Calculated properties

According to r²SCAN, harmonic, F6 Ga1 In2 Li1 (space group #225) (element: Li) has an upper-to-lower edge frequency ratio of the lowest phonon band gap (r2SCAN, 1 if no gap) of 1.19, a phonon zero-point energy computed with the r2SCAN functional of 37.1 meV per atom, a lattice vibrational entropy (r2SCAN, T = 298 K) of 345 J/(mol K), a mean vibration frequency of lithium atoms with the r²SCAN meta-GGA of 193 cm-1 and a ⟨F⟩_Li (r²SCAN) of 18 N/m. According to r²SCAN, harmonic, Nb2 O7 Sr3 (space group #136) has an upper-to-lower edge frequency ratio of the lowest phonon band gap (r2SCAN, 1 if no gap) of 1, a phonon zero-point energy computed with the r2SCAN functional of 55.0 meV per atom, a lattice vibrational entropy (r2SCAN, T = 298 K) of 286 J/(mol K) and a r2SCAN harmonic volumetric specific heat at 298 K of 2.432 MJ/(m³·K). At the r²SCAN, harmonic level, Ge2 La1 Pd1 Rh1 (space group #129) shows an upper-to-lower edge frequency ratio of the lowest phonon band gap (r2SCAN, 1 if no gap) of 1, a phonon zero-point energy computed with the r2SCAN functional of 26.6 meV per atom and a lattice vibrational entropy (r2SCAN, T = 298 K) of 185.0 J/(mol K). According to r²SCAN, harmonic, orthorhombic ZnGeN2 (element: N) has an upper-to-lower edge frequency ratio of the lowest phonon band gap (r2SCAN, 1 if no gap) of 1.34, a phonon zero-point energy computed with the r2SCAN functional of 77.2 meV per atom, a lattice vibrational entropy (r2SCAN, T = 298 K) of 67.6 J/(mol K), a mean vibration frequency of nitrogen atoms with the r²SCAN meta-GGA of 595 cm-1, a ⟨F⟩_N (r²SCAN) of 313 N/m and a square root of the one-axis MSD of nitrogen atoms at 0 K calculated with the r²SCAN functional of 0.0489 Å. According to r²SCAN, harmonic, Ga3 Sr2 (space group #63) has an upper-to-lower edge frequency ratio of the lowest phonon band gap (r2SCAN, 1 if no gap) of 1, a phonon zero-point energy computed with the r2SCAN functional of 21.4 meV per atom and a lattice vibrational entropy (r2SCAN, T = 298 K) of 209.0 J/(mol K). At the r²SCAN, harmonic level, Ca1 Hf4 N6 (space group #63) shows an upper-to-lower edge frequency ratio of the lowest phonon band gap (r2SCAN, 1 if no gap) of 1.04, a phonon zero-point energy computed with the r2SCAN functional of 66.0 meV per atom and a lattice vibrational entropy (r2SCAN, T = 298 K) of 222 J/(mol K). According to r²SCAN, harmonic, NiAs-type TiSb (space group #194) has an upper-to-lower edge frequency ratio of the lowest phonon band gap (r2SCAN, 1 if no gap) of 1.25, a phonon zero-point energy computed with the r2SCAN functional of 30.6 meV per atom and a lattice vibrational entropy (r2SCAN, T = 298 K) of 67.8 J/(mol K). At the r²SCAN, harmonic level, Os4 Si1 Ti2 Zn1 (space group #166) (element: Zn) shows an upper-to-lower edge frequency ratio of the lowest phonon band gap (r2SCAN, 1 if no gap) of 1.18, a phonon zero-point energy computed with the r2SCAN functional of 37.0 meV per atom, a lattice vibrational entropy (r2SCAN, T = 298 K) of 235.2 J/(mol K), a mean vibration frequency of zinc atoms with the r²SCAN meta-GGA of 199 cm-1, a ⟨F⟩_Zn (r²SCAN) of 161 N/m and a square root of the one-axis MSD of zinc atoms at 0 K calculated with the r²SCAN functional of 0.0377 Å. According to r²SCAN+rVV10, harmonic, Sb7(PF6)F34 (space group P-1) (remark: relaxed again to a volume 10% smaller than its try's) has an upper-to-lower edge frequency ratio of the lowest phonon band gap (r2SCAN, 1 if no gap) of 1.06, a phonon zero-point energy computed with the r2SCAN functional of 61.0 meV per atom and a lattice vibrational entropy (r2SCAN, T = 298 K) of 1176 J/(mol K). Experiment gives B2O3 (P3121) a standard entropy of 54 J/(mol K) (298.15 K, evaluated compilation). At the r²SCAN, harmonic level, B2O3 (space group I213) (at: H) shows an upper-to-lower edge frequency ratio of the lowest phonon band gap (r2SCAN, 1 if no gap) of 1.74, a phonon zero-point energy computed with the r2SCAN functional of 133.1 meV per atom, a lattice vibrational entropy (r2SCAN, T = 298 K) of 76.0 J/(mol K) and a lowest phonon at H (negative if imaginary) by r2SCAN of 5 cm⁻¹. At the r²SCAN+rVV10, harmonic level, In4BiP3 (space group Amm2) shows an upper-to-lower edge frequency ratio of the lowest phonon band gap (r2SCAN, 1 if no gap) of 1.52, a phonon zero-point energy computed with the r2SCAN functional of 31.8 meV per atom and a lattice vibrational entropy (r2SCAN, T = 298 K) of 296.8 J/(mol K). At the r²SCAN, harmonic level, Rh5 Sn3 (space group #55) shows an upper-to-lower edge frequency ratio of the lowest phonon band gap (r2SCAN, 1 if no gap) of 1, a phonon zero-point energy computed with the r2SCAN functional of 26.2 meV per atom and a lattice vibrational entropy (r2SCAN, T = 298 K) of 296.8 J/(mol K). According to r²SCAN, harmonic, NaCl-type ScSe has an upper-to-lower edge frequency ratio of the lowest phonon band gap (r2SCAN, 1 if no gap) of 1, a phonon zero-point energy computed with the r2SCAN functional of 28.6 meV per atom and a lattice vibrational entropy (r2SCAN, T = 298 K) of 70.6 J/(mol K). According to r²SCAN, harmonic, Th2PbC (space group R-3m) (element: Pb) has an upper-to-lower edge frequency ratio of the lowest phonon band gap (r2SCAN, 1 if no gap) of 2.25, a phonon zero-point energy computed with the r2SCAN functional of 28.6 meV per atom, a lattice vibrational entropy (r2SCAN, T = 298 K) of 165.6 J/(mol K), a mean vibration frequency of lead atoms with the r²SCAN meta-GGA of 59 cm-1, a ⟨F⟩_Pb (r²SCAN) of 55 N/m and a square root of the one-axis MSD of lead atoms at 0 K calculated with the r²SCAN functional of 0.0419 Å. According to r²SCAN, harmonic, Ga16 In1 Zr31 (space group #42) has an upper-to-lower edge frequency ratio of the lowest phonon band gap (r2SCAN, 1 if no gap) of 1, a phonon zero-point energy computed with the r2SCAN functional of 27.9 meV per atom and a lattice vibrational entropy (r2SCAN, T = 298 K) of 1675 J/(mol K). At the r²SCAN, harmonic level, Ge4 Ni7 (space group #44) shows an upper-to-lower edge frequency ratio of the lowest phonon band gap (r2SCAN, 1 if no gap) of 1, a phonon zero-point energy computed with the r2SCAN functional of 32.6 meV per atom and a lattice vibrational entropy (r2SCAN, T = 298 K) of 365 J/(mol K).